{"formula": "hexagonal B2Mg", "case": "at 10 GPa", "xc": "WC", "lowest zone-centre optic mode frequency (negative when imaginary) [cm⁻¹]": 392.4}
{"formula": "fluorite-type AuGa2", "case": "-2.4% uniaxial strain along [001]", "xc": "DFT (PBEsol)", "lowest zone-centre optic mode frequency (negative when imaginary) [cm⁻¹]": 139.3, "phonon-limited basal-plane resistivity at room temperature [uOhm cm]": 9.168, "e-ph resistivity at room temperature (I ∥ c) [uOhm cm]": 10.06, "electron-phonon mass enhancement parameter λ": 0.512, "mean free path of electrons at room temperature [nm]": 11.59, "lab value": "unstrained AuGa2 (Fm-3m): resistivity 13 μΩ cm (295 K, quoted from Jan et al.); unstrained AuGa2 (fluorite, Fm-3m): electron–phonon coupling constant 0.442 (single crystal, by McMillan's formula, from measured Tc, assuming mu* = 0.1)"}
{"formula": "Al3P2Sb", "sg": "I-4m2", "case": "+1.6% biaxial strain in the (001) plane", "xc": "DFT (PBEsol)", "lowest zone-centre optic mode frequency (negative when imaginary) [cm⁻¹]": 79.89}
{"formula": "Al2InN4Sc", "sg": "R3m", "xc": "PET-OMat-S (machine-learned potential)", "lowest zone-centre optic mode frequency (negative when imaginary) [cm⁻¹]": 115.1, "isotropic average of the lattice thermal conductivity tensor at room temperature [W/m-K]": 7.149, "κ_lat ⊥ c at room temperature [W/m-K]": 8.093, "isotopically pure lattice thermal conductivity κ_pure at room temperature, averaged over x, y and z [W/m-K]": 7.153}
{"formula": "CLi2N2", "sg": "I4/mmm", "xc": "DFT (PBEsol)", "lowest zone-centre optic mode frequency (negative when imaginary) [cm⁻¹]": 287.8}
{"formula": "Mo2NbW", "sg": "Fm-3m", "xc": "PET-MAD-S 1.6 (machine-learned potential)", "lowest zone-centre optic mode frequency (negative when imaginary) [cm⁻¹]": 163.6}
{"formula": "TaVN", "sg": "P3m1", "xc": "r2SCAN meta-GGA", "lowest zone-centre optic mode frequency (negative when imaginary) [cm⁻¹]": 151.4, "phonon-limited basal-plane resistivity at room temperature [uOhm cm]": 19.80, "e-ph resistivity at room temperature (I ∥ c) [uOhm cm]": 15.70, "electron-phonon mass enhancement parameter λ": 0.459, "mean free path of electrons at room temperature [nm]": 5.611}
{"formula": "NTiW", "sg": "Pmn21", "xc": "DFT (PBEsol)", "lowest zone-centre optic mode frequency (negative when imaginary) [cm⁻¹]": 134.5, "electron-phonon mass enhancement parameter λ": 0.436, "mean free path of electrons at room temperature [nm]": 5.264}
{"formula": "moissanite-6H (CSi)", "case": "+1.6% biaxial strain in the (11-20) plane", "xc": "DFT (PBEsol)", "lowest zone-centre optic mode frequency (negative when imaginary) [cm⁻¹]": 137.6, "isotropic average of the lattice thermal conductivity tensor at room temperature [W/m-K]": 297.4, "κ_lat ⊥ c at room temperature [W/m-K]": 339.5, "κ_L,c(300 K) [W/m-K]": 213.1, "isotopically pure lattice thermal conductivity κ_pure at room temperature, averaged over x, y and z [W/m-K]": 330.6, "lab value": "unstrained CSi (6H, P63mc): thermal conductivity 4.9 W/(cm K) (300 K), thermal conductivity 4.9 W/(cm K), or 490 W/(m K) (in the basal plane, 298 K), thermal conductivity 273 W/(m K) (single crystal, along c, 300 K, semi-insulating)"}
{"formula": "AlCoRhTi", "sg": "P4mm", "xc": "DFT (PBEsol)", "lowest zone-centre optic mode frequency (negative when imaginary) [cm⁻¹]": 162.8}
{"formula": "C3MoW2", "sg": "P-6m2", "xc": "DFT (PBEsol)", "lowest zone-centre optic mode frequency (negative when imaginary) [cm⁻¹]": 152.5, "phonon-limited basal-plane resistivity at room temperature [uOhm cm]": 9.328, "e-ph resistivity at room temperature (I ∥ c) [uOhm cm]": 11.57, "electron-phonon mass enhancement parameter λ": 0.161, "mean free path of electrons at room temperature [nm]": 23.81}
{"formula": "fluorite-type Al2Pt", "case": "at 3 GPa", "xc": "PET-OMat-S (machine-learned potential)", "lowest zone-centre optic mode frequency (negative when imaginary) [cm⁻¹]": 229.4}
{"formula": "Li8O6Pt", "sg": "R-3", "xc": "DFT (PBEsol)", "lowest zone-centre optic mode frequency (negative when imaginary) [cm⁻¹]": 190.4, "isotropic average of the lattice thermal conductivity tensor at room temperature [W/m-K]": 4.504, "κ_lat ⊥ c at room temperature [W/m-K]": 4.266, "κ_L,c(300 K) [W/m-K]": 4.979, "isotopically pure lattice thermal conductivity κ_pure at room temperature, averaged over x, y and z [W/m-K]": 4.520}
{"formula": "BeSe2Zn", "sg": "P3m1", "xc": "PET-MAD-S 1.6 (machine-learned potential)", "lowest zone-centre optic mode frequency (negative when imaginary) [cm⁻¹]": 75.39}
{"formula": "ordered PtGe0.5Si0.5", "sg": "P4/mmm", "xc": "DFT (PBEsol)", "lowest zone-centre optic mode frequency (negative when imaginary) [cm⁻¹]": -36.70}
{"formula": "AuPdSbSn", "sg": "P3m1", "xc": "PET-OMAD-S (machine-learned potential)", "lowest zone-centre optic mode frequency (negative when imaginary) [cm⁻¹]": 66.09}